First-principles data

compound, space group, case, method, remark, result, experiment
tetragonal Ca4SSe3, "P4/mmm, No. 123", at 300 K, r²SCAN+rVV10, -, phonon frequency at which cumulative κ_lat reaches 50% of the total 75 cm⁻¹; phonon frequency at which cumulative κ_lat reaches 90% of the total 136 cm⁻¹, -
tetragonal manganese palladium platinum phosphide MnPd4PtP, "P4/mmm, No. 123", -, DFT-r2SCAN, -, C11 253 GPa; C12 170 GPa; C13 128 GPa; C33 279 GPa; C44 61.2 GPa; C66 108 GPa, -
monoclinic CsHSe, "P2_1/m, No. 11", "(100) facet, 9.5 Å film", DFT-HSE06, -, surface formation energy 0.13 J/m^2, -
monoclinic thallium chromium tin oxide TlCr2SnO8, "C2/m, No. 12", -, r²SCAN+U, -, net magnetization 0.08 μB/atom, -
tetragonal manganese gallium silicide MnGaSi, "I4/mmm, No. 139", -2% biaxial strain in the (001) plane, SevenNet-0 (machine-learned potential), doubtful: it relaxed to a cell whose proportions differ from the given one's by over 8%, "energy relative to the unstrained structure 5.886 meV/atom; average in-plane normal stress (+ tensile, − compressive) -3.686 GPa", -
hexagonal Mn3SbTe3, "P6_3/m, No. 176", -, r²SCAN+SOC, -, magneto-crystalline anisotropy energy density K_MCA 1.75 MJ/m³; magnetocrystalline anisotropy energy 0.69 meV per magnetic atom, -
AgZn4, C2/m, -, PET-MAD-S 1.6 (machine-learned potential), -, Voigt–Reuss–Hill shear modulus 14.24 GPa; VRH Young's modulus 40.42 GPa; isotropic Poisson ratio (VRH) 0.419; polycrystalline longitudinal sound velocity 3.522 km s⁻¹; vt (polycrystal) 1.312 km s⁻¹; θD from the mean sound velocity 180.5 K, -
rhombohedral Sr-Mg-Zn-Sn compound SrMg2Zn2Sn2, "R-3m, No. 166", -, DFT-r2SCAN, -, main component Vzz of the EFG tensor at Sr -0.26 ×10²¹ V/m²; asymmetry parameter η of the Sr EFG tensor 0.00; magnitude of the Sr quadrupole coupling constant 1.90 MHz; highest pure quadrupole resonance frequency of strontium 0.317 MHz; main component Vzz of the EFG tensor at Mg 0.14 ×10²¹ V/m²; asymmetry parameter η of the Mg EFG tensor 0.00, -
Hf3Pt3Sb4, I-43d, -, DFT-r2SCAN, -, Sb 5p electron count per atom (filled states) 3.6; mean energy of the filled antimony 5p states measured from the valence band edge -3.42 eV, -
tetragonal potassium lithium manganese iodide KLiMnI4, "I-4, No. 82", -, r²SCAN+U+rVV10, -, separation of the two highest valence bands in the VBM spin channel 0.41 eV, -
trigonal Bi3Mn4NO15, "P312, No. 149", -, r²SCAN+U+rVV10, -, specific heat at constant volume at 298 K 0.373 J/(g K), -
cubic Mn-Ga compound MnGa4, "Im-3m, No. 229", -, r²SCAN+rVV10, in its own antiferromagnetic order, net magnetization 0.00 μB/atom, -
Sb7Te, R3m, -, r²SCAN+D4, -, compression modulus 36 GPa, -
InAlSeS2, Cmc21, -, DFT-HSE06, -, computed direct gap Eg^dir 2.93 eV; ρ 3.70 g cm⁻³; energy above the convex hull of competing phases 38 meV/atom, -
PbUO2(SeO3)2, Pmc21, "Tl on Pb's site, site 2b at 0.5 0.44 0.2, in the growth that favours it most", r²SCAN with HSE06 band edges, further charges may be stable, defect formation energy at mid-gap 0.33 eV, -
tetragonal lanthanum cobalt antimonide LaCo2Sb2, "P4/nmm, No. 129", -, DFT-r2SCAN, -, small-sphere absorption in water over the 400–700 nm range 15 μm²/μm³; small-sphere absorption in water over the 700–1350 nm range 7.9 μm²/μm³, -
tetragonal thallium silver cobalt chloride TlAgCoCl4, "I-4, No. 82", -, r²SCAN+U+rVV10, -, effective mass of holes in the a–b plane 3.1 m₀; mh* (∥ c) 4.0 m₀, -
TmAl3(BO3)4, R32, holes, r²SCAN+SOC, "The holes are so heavy that they may hop rather than move in bands, which the calculation assumes", maximum power factor divided by relaxation time at 300 K 2.8 ×10¹⁰ W/(m K² s); maximum power factor divided by relaxation time at 600 K 5.4 ×10¹⁰ W/(m K² s); maximum power factor divided by relaxation time at 900 K 9.5 ×10¹⁰ W/(m K² s), -
monoclinic GeHgI4, "C2/m, No. 12", -, r²SCAN+rVV10, -, mean Bader charge on mercury atoms 0.52 e; mean Bader charge on germanium atoms 0.75 e; mean Bader charge on iodine atoms -0.32 e, -
triclinic O5SeTa, "P1, No. 1", -, DFT-r2SCAN, signs depend on the cell's orientation, ionic contribution to the Pockels coefficient r22 3.00 pm/V; ionic contribution to the Pockels coefficient r53 -1.92 pm/V; ionic contribution to the Pockels coefficient r51 1.92 pm/V; ionic contribution to the Pockels coefficient r11 -1.53 pm/V; ionic contribution to the Pockels coefficient r62 -1.47 pm/V; ionic contribution to the Pockels coefficient r43 1.43 pm/V, -
monoclinic S2Se2Te2Zr3, "C2/m, No. 12", -, r²SCAN+D3(BJ)-ATM, -, E_f -1.49 eV/atom, -
GeSSe (Se content 75%), "Pnma, No. 62", chemically disordered alloy, DFT-HSE06, -, computed VBM–CBM gap 1.43 eV, "GeS0.25Se0.75 (alloy, Pnma): band gap = 1.27 eV (nanostructure, diffuse reflectance)"
cubic Zr-Ag-Zn compound Zr6AgZn, "Pm-3, No. 200", -, DFT-r2SCAN, -, average volume per atom 21.0 Å3/atom, -
cubic Li-Zr-Ni-Al compound LiZrNiAl, "F-43m, No. 216", -, DFT-r2SCAN, -, density of states effective mass for electrons 4.5 m₀; effective density of states for electrons at T = 300 K 2.4e+20 cm⁻³; ΔE to next CB 1.21 eV; hole mass 1.5 m₀; hole DOS effective mass 6.0 m₀; 300 K effective density of valence-band states NV 3.7e+20 cm⁻³, -
"ZnCdSe (Zn content 18.75%)/Hg0.375Cd0.125Mg0.5S0.375Se0.625 heterostructure, pseudomorphic on Zn0.125Cd0.875Se(001)", -, -, HSE06+SOC, -, conduction-band edge of Hg0.375Cd0.125Mg0.5S0.375Se0.625 above that of Zn0.1875Cd0.8125Se 0.0436 eV; valence-band edge of Zn0.1875Cd0.8125Se above that of Hg0.375Cd0.125Mg0.5S0.375Se0.625 0.215 eV; computed bandgap of Zn0.1875Cd0.8125Se 1.48 eV; computed bandgap of Hg0.375Cd0.125Mg0.5S0.375Se0.625 1.74 eV, -
TlAl(CO3)2, R-3, (0001) surface, DFT-r2SCAN, -, surface formation energy 0.17 J/m^2, -
Pnma TiSi(001) on Fm-3m UN2(111), -, -, r²SCAN+rVV10, this method failed a lab check: work of separation, work per unit area to separate the interface into two free surfaces 2.84 J/m^2, -
orthorhombic titanium molybdenum germanide TiMoGe, "Pmm2, No. 25", on the lattice of TiNbGe, PBEsol+SOC, -, density of states N(E) averaged over approximately EF ± 0.2 eV 0.573 states/eV per atom, -
γ-InSe, R3m, +3.38% shear strain between [1-100] and [11-20], DFT (LDA), without LO-TO splitting, ω_max(Γ) 230 cm⁻¹, "unstrained InSe (γ (3R), R3m): highest zone-centre phonon = 225 cm⁻¹ (single crystal, A1 nonpolar mode, Raman scattering)"
orthorhombic scandium vanadium oxide ScVO4, "Cmcm, No. 63", "vanadium antisite on the Sc site, in the growth that favours it most", r²SCAN with HSE06 band edges, further charges may be stable, defect formation energy at mid-gap -0.04 eV, -
monoclinic Hf-Ta-Pt compound HfTaPt10, "C2/m, No. 12", -1% biaxial strain in the (001) plane, DFT-PBEsol, -, lowest optical phonon frequency at Γ (imaginary shown as negative) 75.31 cm⁻¹, -
orthorhombic Sc-Cu-Zn compound Sc2CuZn5, "Cmcm, No. 63", -, DFT-r2SCAN, -, plasma frequency 4.04 eV; √⟨v_F²⟩ 4.34 ×10⁵ m/s; ρλ 13.8 ×10⁻¹⁶ Ω m²; minimum plasma frequency 3.26 eV; maximum plasma energy ħω_p 4.76 eV; ρ × λ (best axis) 9.99 ×10⁻¹⁶ Ω m², -